Simulation summary

formula & space group & system & theory & result & measured \\
\hline
Laves phase RbBi2 & - & - & vdW-DF-cx & compressional wave velocity vp 2.50 km/s; transverse sound velocity vt 1.21 km/s; Debye characteristic temperature 122 K & Debye temperature = 127 K (single crystal, calorimetric, low-temperature specific heat) \\
LiNiAsO4 & Imma & - & r²SCAN+U & energy above the hull (EAH) 2 meV/atom; mass per unit volume 5.03 g cm⁻³ & - \\
Fe7Mn3 & P3m1, trigonal & - & PBEsol & computed band gap 0.00 eV & - \\
half-Heusler VRuSb & F-43m & - & r²SCAN & maximum squared thickness-shear coupling factor 24.0 %; maximum clamped-film piezoelectric constant e31,f 3.58 C/m2; maximum thin-film energy harvesting figure of merit 26.6 GPa & - \\
Al3In3P2N3Sb & Pmm2, orthorhombic & -0.5% biaxial strain parallel to (100) & HSE06 & near-Fermi-level density of states (DOS, window half-width ≈ 0.4 eV) 0.164 states/eV per atom & - \\
Mg2MnNbO6 & P1, triclinic & - & r²SCAN+U & Mg-projected mean phonon frequency 321 cm⁻¹; Mn-projected mean phonon frequency 274 cm⁻¹; Nb-projected mean phonon frequency 249 cm⁻¹; O-projected mean phonon frequency 440 cm⁻¹ & - \\
YPt2Sn & Cmcm, orthorhombic & - & r²SCAN & yttrium 4d density of states at the Fermi energy per eV per yttrium atom 0.29; platinum 5d density of states at the Fermi energy per eV per platinum atom 0.19; tin 5s density of states at the Fermi energy per eV per tin atom 0.043; tin 5p density of states at the Fermi energy per eV per tin atom 0.34 & - \\
Cu2InGeTe4 & I-42m, tetragonal & - & r²SCAN+rVV10 & DOS at the Fermi level (SOC included) 0.49 per eV per atom & - \\